First-principles data

| formula | space group | case | theory | remark | result | measured |
|---|---|---|---|---|---|---|
| orthorhombic AuYBaSi3 | Fmmm, orthorhombic | - | r2SCAN meta-GGA | - | optical dielectric constant (real part, 633 nm) 9.9; optical dielectric constant (imaginary part, 633 nm) 20 | - |
| Zr2Rh6B | Fm-3m | - | r2SCAN meta-GGA | - | mean net atomic charge of Zr from Bader analysis 1.80 e; mean net atomic charge of Rh from Bader analysis -0.63 e; mean net atomic charge of B from Bader analysis 0.17 e | - |
| trigonal SiO2(10-10)/α-BiTaO4(010) stack | - | - | r²SCAN+rVV10 | - | smallest cross-interface atomic separation 1.63 Å | - |
| monoclinic Zn3TeS2 | Cc, monoclinic | interstitial tellurium, in the growth environment that most promotes this defect | r²SCAN with HSE06 band edges | - | formation energy at the VBM for charge state +2 2.35 eV; formation energy at the VBM for charge state +1 2.66 eV; formation energy at the VBM for charge state 0 3.22 eV | - |
| orthorhombic MoWC2 | Pmm2, orthorhombic | - | r2SCAN meta-GGA | - | DOS at the Fermi level 0.17 per eV per atom | - |
| ScAlWO6 | P312 | - | LAK | - | direction-averaged hole mass mh (harmonic mean) 1.805 m₀ | - |
| cubic SrMnO3(111)/orthorhombic PtF4(010) stack | - | - | r²SCAN+rVV10 | - | smallest cross-interface atomic separation 1.96 Å | - |
| orthorhombic Ga2Mg4La | Cmmm, orthorhombic | - | r2SCAN meta-GGA | - | PDOS(EF) of lanthanum 5d orbitals per eV per atom of La 0.87; PDOS(EF) of lanthanum 4f orbitals per eV per atom of La 0.095; PDOS(EF) of gallium 4s orbitals per eV per atom of Ga 0.052; PDOS(EF) of gallium 4p orbitals per eV per atom of Ga 0.47 | - |
| KFeCr2O8 | P-3 | - | r²SCAN+U | - | hole effective mass in the ab plane 4.2 m₀; m*h,∥c 9.6 m₀ | - |
| BaCaS2 | R-3m | - | r2SCAN meta-GGA | - | Hill-averaged shear modulus GH 31.36 GPa; modulus of elasticity (Hill average) 78.18 GPa; single-crystal elastic constant C11 87.62 GPa; single-crystal elastic constant C12 28.99 GPa; single-crystal elastic constant C13 35.00 GPa | - |
| trigonal AlGaBe6Ag2O10 | P-3m1, trigonal | - | HSE06 hybrid DFT | - | computed Eg (direct) 3.85 eV | - |
| triclinic RuBiO5 | P1, triclinic | - | r²SCAN+rVV10 | - | interlayer sliding barrier 5.44 meV Å⁻²; sliding barrier ΔE_slide (larger value if there are two inequivalent gaps) 5.44 meV Å⁻² | - |
| monoclinic Al2Mg3N4 | C2/c, monoclinic | - | r2SCAN meta-GGA | - | average self-force constant of Mg 157 N/m; average self-force constant of Al 375 N/m; average self-force constant of N 257 N/m | - |
| monoclinic Pd3La2Ge2 | C2/m, monoclinic | - | r2SCAN meta-GGA | - | optical dielectric constant (real part, 633 nm) 0.42; optical dielectric constant (imaginary part, 633 nm) 18 | - |
| Li2SnN2 | P-3m1 | - | rSCAN | - | computed lowest direct band-gap energy E_dir 2.746 eV | - |
| tetragonal CuScS2 | P-421m, tetragonal | - | GAM | - | volume 18.5 Å³/atom | CuScS2 (P3m1): volume = 18.40 Å³/atom (diffraction) |
| rhombohedral SnFe8Hf3 | R3m, rhombohedral | - | r2SCAN meta-GGA | - | elastic stiffness C11 283 GPa; elastic stiffness C12 100 GPa; elastic stiffness C13 88.1 GPa; elastic stiffness C33 289 GPa; elastic stiffness C44 79.6 GPa; elastic stiffness C14 -14.5 GPa | - |
| monoclinic HoTbTl2Se4 | P2/m, monoclinic | - | r²SCAN+rVV10 | 4f levels left out | formation energy relative to the convex hull 0.0 meV per atom; density 7.67 g/cc; heat of formation with spin-orbit effects included -1.573 eV/atom | - |
| rhombohedral TiKO2 | R-3m, rhombohedral | - | r2SCAN meta-GGA | - | bulk modulus B 113 GPa | - |
| tetragonal La2Y2CBi2 | I4/mmm, tetragonal | - | r²SCAN+rVV10 | - | principal component of the electric field gradient at the carbon site 0.71 ×10²¹ V/m²; ηQ(C) 0.00; principal component of the electric field gradient at the bismuth site -2.82 ×10²¹ V/m²; ηQ(Bi) 0.00; magnitude of CQ(Bi) 28.8 MHz; highest NQR transition frequency for Bi 4.79 MHz | - |
| rock-salt TbAs(100)/cubic RuSi(100) stack | - | - | r²SCAN+rVV10 | this method failed a lab check: work of separation | interfacial work of separation 1.99 J/m^2 | - |
| tetragonal Ag2BaSiSe4 | I-42m, tetragonal | - | r²SCAN+rVV10 | - | density 5.63 g/cc; ΔE vs. competing phases -10 meV per atom; E_coh 3.94 eV/atom | density = 5.631 g/cm³ (tetragonal, calculated from X-ray cell) |
| Hf2Pt9Au | P4/mmm | - | r2SCAN meta-GGA | - | ρλ along the worst axis 18.3 ×10⁻¹⁶ Ω m² | - |
| W0.25O0.75 glass | - | substitutional antimony impurity at the tungsten site | HSE06 hybrid DFT | this method missed its lab check; a learned potential made the glass | standard deviation of the vertical 0 → -1 trap level above the valence band edge, taken over sites 0.34 eV; standard deviation of the vertical -2 → -1 trap level above the valence band edge, taken over sites 0.61 eV; standard deviation of the vertical -3 → -2 trap level above the valence band edge, taken over sites 0.46 eV | - |
| Sr3TeSe2 | P-3m1 | at 300 K | r²SCAN+rVV10 | - | intragrain lattice thermal conductivity along a for a grain size of 100 nm 5.8 W m⁻¹ K⁻¹; b-axis lattice thermal conductivity of a single 100 nm grain 5.8 W m⁻¹ K⁻¹; intragrain lattice thermal conductivity along c for a grain size of 100 nm 5.6 W m⁻¹ K⁻¹ | - |
| MnPSe3 | R-3 | - | r²SCAN+rVV10 | - | net magnetic moment μ 0.00 μB per atom | - |
| Zr2Cr3Si4 | P21/c | - | r2SCAN meta-GGA | - | DOS at the Fermi level 0.32 per eV per atom | - |
| cubic TiTlAg3S4 | P-43m, cubic | - | DFT (PBEsol) | - | electron effective mass m* 1.03 m₀ | - |
| IrAg2CuAl4 | P3m1 | - | DFT (PBEsol) | - | lowest Γ-point phonon frequency excluding acoustic modes (imaginary reported as negative) 40.13 1/cm | - |
| CaC6 | R-3m | - | r2SCAN meta-GGA | - | bulk modulus B 170 GPa | bulk modulus = 119 GPa (rhombohedral, 300 K, synchrotron x-ray diffraction in diamond-anvil cell) |
| tetragonal SnPt2Au | P4/mmm, tetragonal | - | PET-OMat-S (machine-learned potential) | - | lowest Γ-point phonon frequency excluding acoustic modes (imaginary reported as negative) 46.74 1/cm | - |
| tetragonal NbTiZrSb | I4/mmm, tetragonal | - | PET-OMat-S (machine-learned potential) | - | volume 19.8 Å³/atom | - |